Calculated properties

DFT (r2SCAN) predicts that BaCaAu2Sn2 in P-3m1 has a nearest neighbours (Au–Sn) of 2.80 Å, a nearest neighbours (Ca–Au) of 3.16 Å and a nearest neighbours (Ba–Sn) of 3.67 Å.

DD-RSH-CAM gives chromium incorporated on the magnesium sublattice (Cr_Mg) in Li4Ca2MgSi2N6 in C2/m, #12 (remark: further charges may be stable) a transition level below conduction band (+2/+1) of 5.52 eV, a transition level above valence band (+1/0) of 1.51 eV, a transition level below conduction band (+1/0) of 4.03 eV and a transition level above valence band (0/-1) of 5.46 eV.

r2SCAN+rVV10 gives KBa2O in Cmme, #67 a cohesive energy of 3.45 eV/atom and a density of 2.51 g/cm³.

r2SCAN+rVV10 predicts that NH4SnBr3 in R3, #146 has a mean electron mass of 0.47 m_e.

HSE06+SOC predicts that the junction between InGaAs (56.25% In) and In0.0625Al0.6875Ga0.25As0.5Sb0.5, coherently strained to (001)-oriented In0.625Al0.375As has an electron barrier from the first layer into the second of 1.05 eV, a hole barrier from the first layer into the second of -0.0495 eV, a calculated first layer's gap of 0.540 eV and a calculated second layer's gap of 1.54 eV.

DFT (r2SCAN) predicts that PdCu in R-3m has a unscreened plasma energy of free electrons of 6.68 eV, a least unscreened plasma energy over polarisations of 6.08 eV, a plasmonic quality −ε1/ε2 at 633 nm of 0.62, a sunlight absorbed by an opaque piece of 31 %, a daylight through a 10 nm film of 26 % and a width of hyperbolic range of 0.00 eV.

r2SCAN with HSE06 band edges gives a hydrogen interstitial (H_i) in LiAlGe in F-43m, #216 (at the chemical potential limit most favorable to the defect) a formation energy with Fermi level at valence band top (charge +1) of 1.82 eV and a formation energy with Fermi level at valence band top (charge -1) of 2.19 eV.

r2SCAN+rVV10 with HSE06 band edges predicts that CdO(100) [Fm-3m] on a GeO2(10-11) [P3_121] substrate has a valence offset (film less substrate) of 2.18 eV and a conduction offset (film less substrate) of -2.38 eV.

r2SCAN+rVV10 with HSE06 band edges predicts that a selenium-on-zinc antisite (Se_Zn) in CdZnSe2 in I-42d, #122 has a transition level above valence band (+2/+1) of 0.18 eV, a transition level below conduction band (+2/+1) of 1.72 eV, a transition level above valence band (+1/0) of 0.54 eV, a transition level below conduction band (+1/0) of 1.36 eV, a transition level above valence band (0/-1) of 1.70 eV and a transition level below conduction band (0/-1) of 0.21 eV.

r2SCAN+rVV10 predicts that C12H20Cl2N2OPt in P-1, #2 has a nearest neighbours (N–H) of 1.02 Å, a nearest neighbours (H–C) of 1.08 Å, a nearest neighbours (C–O) of 1.36 Å, a nearest neighbours (C–C) of 1.39 Å, a nearest neighbours (N–Pt) of 2.06 Å and a nearest neighbours (Pt–Cl) of 2.31 Å.

r2SCAN+U gives KCo(CO3)2 in R-3 an energy of formation of -1.6 eV/atom.

DFT (r2SCAN) gives the Ca16Ge15SiN32(301) surface in I-4, #82 (remark: may be polar) a surface energy of 1.8 J/m2.

Experimentally, TlH2PO3 (Pna21) has a volume of 14.14 Å³/atom (150 K, diffraction). DFT (r2SCAN) gives TlH2PO3 in Pna2_1, #33 a volume of 14 Å³/atom.

DFT (r2SCAN) gives Sr2PdAuGa4 in Amm2, #38 an interband ε2 (0.5 eV) of 61, an interband ε2 (0.75 eV) of 42, an interband ε2 (1 eV) of 31, an interband ε2 (1.25 eV) of 26, an interband ε2 (1.5 eV) of 20 and an interband ε2 (2 eV) of 10.

HSE12+SOC gives Mg4ZnGa in P4/mmm, #123 a volume of 20 Å³/atom.

hybrid DFT (HSE06) predicts that CsScO(CO3) in P-62m, #189 has a calculated band gap of 5.2 eV.

r2SCAN+rVV10 predicts that Pnma SrV2O6(001) on P-4m2 AlGaAs2(100) [zincblende (110)] has a work of separation of 0.52 J/m², a shortest distance across of 1.74 Å and an interface dipole of 0.02 eV.

r2SCAN shifted to the HSE06 gap predicts that BaAgSeF in P4/nmm, #129 has a calculated onset above band gap of 0.04 eV, an onset of direct absorption at 10 per μm of 3.57 eV, a direct absorption at 589 nm of 0.00 per μm and an efficiency of an ideal solar cell 0.5 μm thick by direct absorption of 15.6 %.

r2SCAN with HSE06 band edges gives Mg on Al's site in GaAlN2 in Pmc21 (remark: further charges may be stable) a unpaired electrons (charge 0) of 1 and a unpaired electrons (charge -1) of 0.00.

DFT (r2SCAN) gives La2Pd3Ge2 in C2/m, #12 a quadrupole coupling size (Ge) of 38.8 MHz and a highest NQR line (Ge) of 6.44 MHz.

hybrid DFT (HSE06) predicts that SrCu2F8 in I422 has a calculated band gap of 4.0 eV.

DFT (r2SCAN) predicts that Ti3Ga in I4/mmm has a plasma frequency of 2.47 eV, a rms Fermi velocity of 2.33 ×10⁵ m/s, a resistivity times mean free path of 21.9 ×10⁻¹⁶ Ω m², a lowest plasma frequency of 1.70 eV, a highest plasma frequency of 2.77 eV and a resistivity times mean free path along best axis of 18.4 ×10⁻¹⁶ Ω m².

GW (G₀W₀@r2SCAN) gives In4GaP3Sb2 in Imm2, #44 a calculated band gap of 0.5 eV.

PET-OMat-S (machine-learned potential) predicts that Co2RuSi2 in I4/mmm (+2% biaxial strain in the (001) plane, other dimensions held) has a lowest optical phonon at the zone centre (negative if imaginary) of -73.54 cm⁻¹.

DFT (r2SCAN) gives the (001) surface of Ti2Ge3Si in Pmma (ending in Ge over Ti, pattern: 2 of 2 that end so) a work function of 4.2 eV.

MACE-MPA-0 (machine-learned potential) gives SrS3 in P-42_1m, #113 an elastic constant C44 of 4.63 GPa, a Poisson's ratio (Hill average) of 0.382, a longitudinal speed of sound in a polycrystal of 3.573 km/s, a transverse speed of sound in a polycrystal of 1.561 km/s and an elastic Debye temperature of 182.7 K.

DFT (r2SCAN) predicts that a neutral vacant iron site (Vac_Fe) in B2 FeSi (Fe-rich conditions) has a defect formation energy of 0.5 eV.

r2SCAN+rVV10 predicts that SrAsS3 in P1 has a bulk modulus of 26 GPa.

r2SCAN with HSE06 band edges gives F on O's site in LaYZn2As2O2 in P4mm (remark: further charges may be stable) a transition level above valence band (+1/0) of 1.57 eV and a transition level below conduction band (+1/0) of 0.01 eV.

DFT-PBEsol gives silver incorporated on the zinc sublattice (Ag_Zn) (site 1 of 3) in ZnSe in R3m, #160 (sublattice concentration 1/12) a substitution energy of 1.9 eV.

r2SCAN+U shifted to the HSE06 gap gives K3TiF6 in P-1, #2 a refractive index at 589 nm (at 56° from a) of 1.43, a refractive index at 589 nm (at 39° from b) of 1.43 and a refractive index at 589 nm (at 30° from c) of 1.44.

hybrid DFT (HSE06) gives SrBiO3 in R3, #146 a calculated least direct gap of 2.96 eV.